Formula & Symmetry & System & Method & Remark & Result & observed \\
\hline
strontium chromium oxide Sr₃Cr₁₀O₁₆ & P2₁/m & - & r2SCAN+U & the magnetic order is undecided & maximum magnetic moment on an individual atom 3.69 Bohr magnetons & - \\
rock-salt SrS & Fm-3m & at 3 GPa & PBEsol & - & compression modulus 66 GPa & SrS (Fm-3m) at ambient pressure: bulk modulus = 58 GPa \\
rock-salt ScSb & Fm-3m & - & PBEsol & - & elastic stiffness c44 22.49 GPa; free-carrier plasma energy averaged over all directions 3.069 eV; directionally averaged resistivity–mean free path product 36.65 10⁻¹⁶ Ω m²; Poisson's ratio (Voigt–Reuss–Hill average) 0.282; polycrystalline longitudinal elastic wave velocity vl 4.636 km/s; transverse wave speed cT in a polycrystalline solid 2.556 km/s & - \\
layered LiNbO₂ & - & - & r2SCANh & - & average volume per atom 9.4 Å³ per atom & volume = 9.66 Å³/atom (diffraction) \\